ordered InSb0.5As0.5 in I-42d, no. 122 / HSE06 / calculated band gap: 0.32 eV [expt.: InSb0.5As0.5 (alloy, zinc blende, F-43m): band gap = 0.11 eV (film, 5 K, magneto-infrared transmission)]
Na3Ce3PaS8 in R-3m / r2SCAN+rVV10 shifted to the HSE06 gap / refractive index at 589 nm (across c): 2.21 / refractive index at 589 nm (along c): 2.17
Sc6In2BO in Fm-3m, no. 225 / r2SCAN / electrons per atom (filled shells, Sc 3d): 1.8 / band centre from the Fermi level (filled shells, Sc 3d): -1.92 eV / electrons per atom (filled shells, In 5s): 1.2 / band centre from the Fermi level (filled shells, In 5s): -5.93 eV / electrons per atom (filled shells, In 5p): 2.9 / band centre from the Fermi level (filled shells, In 5p): -1.90 eV
Ba2CuPtGe6 in Amm2, no. 38 / rev-vdW-DF2 / density of states within about 0.2 eV of the Fermi level: 0.340 states/eV per atom
Cmcm YSi(001) on Pnma SrSnO3(001) / r2SCAN+rVV10 / shortest distance across: 1.71 Å / interface dipole: -0.500 eV
ZnMnWO6 in P4_2nm, no. 102 / r2SCAN+U shifted to the HSE06 gap / refractive index at long wavelengths: 2.53 / electronic permittivity: 6.41 / refractive index at 589 nm: 2.72 / birefringence at long wavelengths: 0.050 / birefringence at 589 nm: 0.024 / onset of direct absorption at 1 per μm: 2.79 eV
monoclinic HfO2, interstitial Ta atom (Ta(i)), in the growth that favours it most / r2SCAN with HSE06 band edges / formation energy with Fermi level at valence band top (charge -1): 11.51 eV
Fd-3m MgAl2O4(100) on Pbcm CaNb2O4(100), fit 2 / r2SCAN+rVV10 / shortest distance across: 2.01 Å